Computed values

DFT-HSE06 predicts that RbKSbF5 (Cmcm) has a theoretical least direct gap of 6.21 eV, a theoretical band gap with spin-orbit coupling of 6.04 eV and a theoretical least direct gap with spin-orbit coupling of 6.18 eV.
r2SCAN+U+rVV10 gives RbMnBr4 (C2/c) a theoretical least direct gap of 0.39 eV.
DFT-HSE06 gives K2La2USe6 (No. 12) a theoretical least direct gap of 2.67 eV.
r2SCAN+U predicts that PbNpF6 (No. 225) has a theoretical least direct gap of 2.94 eV and a theoretical band gap with spin-orbit coupling of 2.57 eV.
DFT-HSE06 predicts that BaCaFe4O7 (No. 9) has a theoretical least direct gap of 2.36 eV.
DFT-HSE06 gives Na2MnGeO4 (No. 7) a theoretical least direct gap of 3.37 eV.
DFT-r2SCAN predicts that LaHo3S6 (No. 11) (remark: 4f levels left out) has a theoretical least direct gap of 1.37 eV.
DFT-HSE06 gives C7H7ClN4 (No. 14) a theoretical least direct gap of 5.25 eV and a theoretical band gap with spin-orbit coupling of 5.19 eV.
revPBE predicts that Ba2TiO4 (No. 14) has a theoretical least direct gap of 4.37 eV.
DFT-HSE06 predicts that RbHo(SO4)2 (No. 147) (remark: 4f levels left out) has a theoretical least direct gap of 7.64 eV.
DFT-HSE06 gives RbYCdS3 (Cmcm) a theoretical least direct gap of 3.70 eV.
DFT-HSE06 gives TlPu2F7 (No. 65) a theoretical least direct gap of 3.25 eV.
DFT-HSE06 predicts that RuC3O3Br2 (No. 12) has a theoretical least direct gap of 3.50 eV and a theoretical band gap with spin-orbit coupling of 3.40 eV.
DFT-r2SCAN predicts that CaMg(TeO3)2 (No. 15) has a theoretical least direct gap of 3.69 eV and a theoretical band gap with spin-orbit coupling of 3.53 eV.
PBE0 predicts that lead chlorapatite (Pb5(PO4)3Cl) has a theoretical least direct gap of 5.58 eV.
DFT-HSE06 predicts that Na2BiSbO4 (No. 5) has a theoretical least direct gap of 2.03 eV.
r2SCAN+U predicts that Mg8Mn3O11 (No. 166) has a theoretical least direct gap of 3.27 eV.
DFT-HSE06 predicts that NdZnSbO (No. 129) (remark: 4f levels left out) has a theoretical least direct gap of 0.83 eV.
r2SCAN+rVV10 predicts that C5H9ClN6O2 (No. 4) has a theoretical least direct gap of 2.97 eV.
DFT-HSE06 predicts that Ag2OF (No. 74) has a theoretical least direct gap of 1.10 eV.
r2SCAN0 gives Cu2ZnGeSe4 (No. 82) a theoretical least direct gap of 2.13 eV. When it is measured, the band gap is 1.38 eV (powder, diffuse reflectance).
DFT-HSE06 gives TlBiPo2 (R-3m) a theoretical least direct gap of 0.19 eV and a theoretical band gap with spin-orbit coupling of 0.00 eV.
DFT-HSE06 gives ZrGeO3 (No. 148) a theoretical least direct gap of 3.70 eV.
r2SCAN0 gives Rb3ReO5 (No. 14) a theoretical least direct gap of 5.40 eV, a density of 4.42 g/cm³ and an energy above competing phases of 24 meV/atom.